Calculated properties

r²SCAN gives NbGe (P2₁3) a mean atomic volume of 16.9 Å³/atom.
r2SCAN+U+rVV10 predicts that vanadyl hydroxide (VO(OH)₂) (C2/c) has a mean atomic volume of 8.3 Å³/atom.
r2SCAN+rVV10 predicts that Cu₅InTe₄ (P1) has a mean atomic volume of 23.3 Å³/atom.
r²SCAN gives Pd₅Au₂Sn (I4/mmm) a mean atomic volume of 16.1 Å³/atom.
r2SCAN+U+rVV10 predicts that BiCoGeO₅ (P2₁/c) has a mean atomic volume of 13.2 Å³/atom.
In the lab, CO2 (Pa-3) at ambient pressure shows a volume of 14.82 Å³/atom (150 K, diffraction). r2SCAN+D3(BJ)-ATM gives CO2 (Pnma) (at 2 GPa) a mean atomic volume of 12.3 Å³/atom.
r²SCAN gives NaMgAu (Pnma) a mean atomic volume of 22.3 Å³/atom.
r²SCAN gives Hf₂ON₂ (C2) a mean atomic volume of 12.6 Å³/atom.
rVV10 predicts that NbMoSeTe3 (P3m1) (+3% biaxial strain in the (0001) plane) has a mean atomic volume of 27.1 Å³/atom.
SevenNet-0 (machine-learned potential) predicts that V₂Pt₃Pd (Pmm2) has a mean atomic volume of 14.7 Å³/atom.
r²SCAN predicts that Lu2ZnNi2 (Immm) (-4.5% uniaxial strain along [100]) has a mean atomic volume of 17.0 Å³/atom.
r²SCAN gives Ba10Th5Ta8W2N30 (I4/m) a mean atomic volume of 16.1 Å³/atom.